Q: What does r2SCAN+rVV10 give for a (210)-oriented S4 Tm3 surface [Pmmm]?
A: The work function Φ is 3.3 eV.

Q: What does r2SCAN+SOC give for conduction electrons in Se2 Zr1 [P63mc] (remark: The undoped crystal's own electrons and holes change the coefficient by 10 μV/K or more up to 10¹⁸ per cm³ at 600 K and up to 10¹⁹ at 900 K, and the second set's often at heavier doping and lower temperature too. Those values hang on the gap, and on giving electrons and holes the same relaxation time. r2SCAN usually makes a gap too narrow. HSE06 gives these bands a gap of 0.92 eV)?
A: The maximum PF/τ at 300 K is 43 ×10¹⁰ W/(m K² s), the maximum PF/τ at 600 K is 81 ×10¹⁰ W/(m K² s) and the maximum PF/τ at 900 K is 120 ×10¹⁰ W/(m K² s).

Task: estimate the a dielectric-dependent hybrid+SOC result for the SrTiO3/NaSbO3 heterojunction, pseudomorphic on LaAl0.75Ga0.25O3(001).
Answer: valence band offset E_v(first layer) − E_v(second layer) 1.20 eV, calculated energy gap of the first layer 3.66 eV and calculated energy gap of the second layer 3.94 eV

Q: What does optB86b-vdW give for H4 Sn1 [C2/c]?
A: The formation enthalpy is 0.3 eV atom⁻¹.

Task: estimate the r2SCAN+SOC result for holes in Li6UO6 [R-3m].
Answer: S at carrier concentration 1e+18 cm⁻³ and T = 600 K 728 μV K⁻¹, S at carrier concentration 1e+19 cm⁻³ and T = 600 K 530 μV K⁻¹, S at carrier concentration 1e+20 cm⁻³ and T = 600 K 335 μV K⁻¹ and S at carrier concentration 1e+21 cm⁻³ and T = 600 K 162 μV K⁻¹

Task: estimate the DFT (r2SCAN) result for Cd1 Sb1 [Pbca].
Answer: calculated minimum direct band gap 0.56 eV

Q: What does r2SCAN+rVV10 give for AsTe [P-1] (at 300 K)?
A: The median speed of heat-carrying phonons along the highest-κ direction is 1.2 km/s and the median τ_ph (heat carriers, highest-κ direction) is 7.1 ps.

Q: What does DFT (r2SCAN) give for Al3 Au4 Ba2 In1 [P-4m2]?
A: The ε_2 at 0.5 eV excluding the intraband (Drude) term is 84, the ε_2 at 0.75 eV excluding the intraband (Drude) term is 44, the ε_2 at 1 eV excluding the intraband (Drude) term is 35, the ε_2 at 1.25 eV excluding the intraband (Drude) term is 34, the ε_2 at 1.5 eV excluding the intraband (Drude) term is 28 and the ε_2 at 2 eV excluding the intraband (Drude) term is 17.

Task: estimate the DFT (r2SCAN) result for W56Co39Si5 metallic glass (remark: a learned potential made the glass).
Answer: mass density (ρ) 15.328 g/cm^3, average number of nearest neighbors per atom 12.503, average bond length d_avg 2.708 angstrom and energy of formation ΔE_f 0.264 eV atom⁻¹

Q: What does DFT (r2SCAN) give for B1 Ir3 Y1 [Pm-3m]?
A: The elastic constant C11 is 444 GPa, the elastic constant C12 is 132 GPa and the elastic constant C44 is 93.8 GPa.

Q: What does r2SCAN+rVV10 give for Cs2AgVS4 [Fddd]?
A: The elastic constant C11 is 62.0 GPa, the elastic constant C12 is 15.5 GPa, the elastic constant C13 is 7.7 GPa, the elastic constant C22 is 27.8 GPa, the elastic constant C23 is 13.6 GPa and the elastic constant C33 is 27.4 GPa.

Task: estimate the r2SCANh result for As32 Hg1 Mg7 Si16 Zn8 [I-4].
Answer: magnetization M 0.0 μB/atom

Task: estimate the r2SCAN+rVV10 result for C10H11NO4 [P-1].
Answer: first-neighbor distance r(C–H) 1.08 angstrom, first-neighbor distance r(C–O) 1.22 angstrom, first-neighbor distance r(O–N) 1.23 angstrom and shortest C–C distance 1.38 angstrom

Task: estimate the DFT (r2SCAN) result for Ca1 Ga3 Sc2 [P4/mmm].
Answer: ε_2 at 3 eV excluding the intraband (Drude) term 14 and ε_2 at 5 eV excluding the intraband (Drude) term 6.7

Task: estimate the vdW-DF-cx result for O1 Te1 Th1 [P4/nmm].
Answer: volume per atom 21 Å³ per atom
In the lab, it shows a volume of 21.27 Å³/atom (100 K, diffraction).

Q: What does r2SCAN+rVV10 give for hexagonal TaSi2 (0001) on a monoclinic Pt3Si (11-1) substrate?
A: The ideal work of separation (W_sep) is 3.95 J m-2, the shortest interatomic distance across the interface is 2.31 angstrom and the contact potential difference is -1.05 eV.

Q: What does r2SCAN+U give for Cs1 Fe1 Mo2 O8 [P-3]?
A: The distance to the convex hull is 0.0 meV per atom and the calculated density is 3.83 g/cm^3.

Q: What does DFT (r2SCAN) give for Fe4 Si7 Zr4 [I4/mmm]?
A: The d ln M/d ln V is 2.84 and the bulk modulus −V(∂P/∂V) is 157 GPa.

Q: What does DFT (r2SCAN) give for ordered Sr0.5Ca0.5Sn [Pmc21]?
A: The principal component of the electric field gradient at the strontium site is 2.87 ×10²¹ V/m², the η of the EFG at Sr is 0.38, the magnitude of C_Q(Sr) is 21.2 MHz, the max. NQR freq. (Sr) is 3.49 MHz, the principal component of the electric field gradient at the calcium site is 1.09 ×10²¹ V/m² and the η of the EFG at Ca is 0.32.

Q: What does DFT (r2SCAN) give for Ge1 O2 [I4/m]?
A: The ⟨V_Bader⟩(Ge) is 6.1 Å3 and the ⟨V_Bader⟩(O) is 12.8 Å3.

Q: What does HSE06+D3(BJ) give for At1 O2 Sb1 [Cmcm] (+2% biaxial strain parallel to (001))?
A: The volume per atom is 20 Å³ per atom.

Task: estimate the r2SCAN+U result for PdV2O6 [C2/c].
Answer: calculated density 4.03 g/cm^3 and ΔE vs. competing phases 24 meV per atom

Q: What does MS2 give for H1 Li1 [Fm-3m]?
A: The elastic stiffness coefficient c11 is 91.1 GPa.
Measurements on it find a C11 of 66.8 GPa (single crystal, 298 K, 7Li isotope, adiabatic).

Q: What does r2SCAN+rVV10 shifted to the HSE06 gap give for Cs1 H1 [Cmcm]?
A: The refractive index n_a at 589 nm is 1.85, the refractive index along the b axis at 589 nm is 1.86 and the n_c(589 nm) is 1.84.
As measured, Cs1 H1 (Fm-3m) has a refractive index of 1.28 (at 589 nm).